Ni2TaAl3 (Cmmm)
functional: PBEsol+DMFT
Sommerfeld coefficient: 8.478 mJ/(mol K²)

Mn3Ge2 (R-3m)
functional: PBEsol+DMFT
Sommerfeld coefficient: 52.15 mJ/(mol K²)

ScNiCu (I4mm), (110) surface, 9.0 Å film
functional: PBEsol+DMFT
Sommerfeld coefficient: 4.362 mJ/(mol K²)

Sc2TiN (Immm), using the Sc2ZrN cell parameters
functional: PBEsol+DMFT
Sommerfeld coefficient: 11.408 mJ/(mol K²)

V3CP (Cmcm), biaxial ε_∥ = +0.5%, (001) plane
functional: PBEsol+DMFT
Sommerfeld coefficient: 11.695 mJ/(mol K²)

WMo2O8 (P-3m1), atomically thin sheet, 1 layer thick
functional: PBEsol+DMFT
Sommerfeld coefficient: 7.34 mJ/(mol K²)

Ta4WRu (P4/mmm)
functional: PBEsol+DMFT
Sommerfeld coefficient: 7.794 mJ/(mol K²)

MnCoSi2 (P4/mmm)
functional: PBEsol+DMFT
Sommerfeld coefficient: 2.908 mJ/(mol K²)

1T-niobium(IV) selenide (NbSe2), strained +5.4% in shear between [11-20] and [0001]
functional: PBEsol+DMFT
Sommerfeld coefficient: 5.052 mJ/(mol K²)
expt.: NbSe2 (P63/mmc): Sommerfeld coefficient = 19.08 mJ/(mol K²) (from 0.6 to 10 K, by relaxation calorimetry, on a single crystal)

BaTiSe3 (barium titanium selenide) (P63/mmc), -2% axial strain in the [0001] direction
functional: PBEsol+DMFT
Sommerfeld coefficient: 2.985 mJ/(mol K²)

Ta4VNi (Amm2)
functional: PBEsol+DMFT
Sommerfeld coefficient: 17.946 mJ/(mol K²)

Co4Ag3 (R-3m)
functional: PBEsol+DMFT
Sommerfeld coefficient: 104.72 mJ/(mol K²)

Cr2Co3Cu (P4/mmm)
functional: PBEsol+DMFT
Sommerfeld coefficient: 26.976 mJ/(mol K²)

Pt8NiPd (P4/m)
functional: PBEsol+DMFT
Sommerfeld coefficient: 48.38 mJ/(mol K²)

Rh3NiGa2 (P4/mmm), (1 1 0) face, thickness t = 4.2 Å
functional: PBEsol+DMFT
Sommerfeld coefficient: 20.106 mJ/(mol K²)

Ni3Cd (I4/mmm)
functional: PBEsol+DMFT
Sommerfeld coefficient: 42.60 mJ/(mol K²)